First-principles data

Crystal & Space group & System & lab value & Theory & Remark & Result \\
\hline
Pt9InGa2 & P4/mmm & - & - & DFT (r2SCAN) & - & atomic volume 15 A^3/atom \\
beta-NaFeO2-type LiGaSe2 & - & temperature: 600 K & - & DFT (r2SCAN) & - & cubic anharmonic force as a percentage of the harmonic force at classical thermal displacements 30; four-phonon share of heat-carrying phonon scattering in per cent 23; percentage of κ_lat carried by phonon coherences 4 \\
NiO & Fm-3m & - & electronic permittivity 5.7 (experimental column of Table I), refractive index 2.26 (298 K, in the visible), size of the birefringence 0.003 (at 590 nm, thin layer, single antiferromagnetic domain below Néel temperature, optic axis [111], approximate) & PBEsol+U & - & high-frequency dielectric constant 5.80; ionic permittivity 6.95; index of refraction 2.41; birefringence Δn 0.000; sub-gap reflectivity R 0.171; electronic polarisability 2.68 Å³ per formula unit \\
Ta5B2As & I4/mcm & - & - & DFT (r2SCAN) & - & K0 255 GPa \\
K6PdF12 & R-3 & - & - & hybrid DFT (HSE06) & - & calculated energy gap for one spin direction 4.76 eV \\
FeZnAl2 & P4/mmm & - & - & DFT (r2SCAN) & - & EFG tensor eigenvalue Vzz for Al 0.28 ×10²¹ V/m²; (Vxx − Vyy)/Vzz at the Al site 0.00; size of the Al NMR quadrupolar coupling CQ 0.987 MHz; frequency of the uppermost Al NQR line 0.296 MHz \\
NaErO2 & R-3m & temperature: 300 K & - & DFT (r2SCAN) & - & v_median of heat carriers along the axis of largest κ 2.6 km/s; median lifetime of phonons carrying heat along the best-conducting direction 8.5 ps \\
Fddd Sc2Se3(001) on Fm-3m KBr(100) & - & - & - & r2SCAN+rVV10 & - & work of separation (WoS) 0.397 J/m²; shortest distance across the interface 2.75 angstrom; interface dipole potential 1.08 eV \\
C6H8O4 & P1 & ε_biax = +3.6% in the (010) plane & - & HSE06+BSE & - & Eb (lowest direct exciton) 2.705 eV; photon energy of the first optically allowed exciton resonance 4.169 eV \\
Zr2ZnAl & Cmmm & - & - & hybrid DFT (HSE06) & - & DOS within ~0.2 eV of EF 0.567 states/eV per atom; average electron speed at the Fermi level 3.895 10⁵ m/s \\
PdZn11In & C2/m & - & - & DFT (r2SCAN) & - & volume-normalized absorption cross section of a small nanosphere in water (400–700 nm) 7.3 μm²/μm³; volume-normalized absorption cross section of a small nanosphere in water (700–1350 nm) 2.0 μm²/μm³ \\
PrRh3C & Pm-3m & electron transport & - & r2SCAN+SOC & The undoped crystal's own electrons and holes change the coefficient by 10 μV/K or more up to 10²¹ per cm³ at 300 K, up to 10²¹ at 600 K and up to 10²¹ at 900 K, and the second set's often at heavier doping and lower temperature too. Those values hang on the overlap, and on giving electrons and holes the same relaxation time. r2SCAN can close a real gap. In the DFT code and without spin-orbit coupling, HSE06 gives these bands no gap & thermopower S with 1e+18 carriers/cm³ at 600 K -11 μV K⁻¹; thermopower S with 1e+19 carriers/cm³ at 600 K -11 μV K⁻¹; thermopower S with 1e+20 carriers/cm³ at 600 K -12 μV K⁻¹; thermopower S with 1e+21 carriers/cm³ at 600 K -13 μV K⁻¹ \\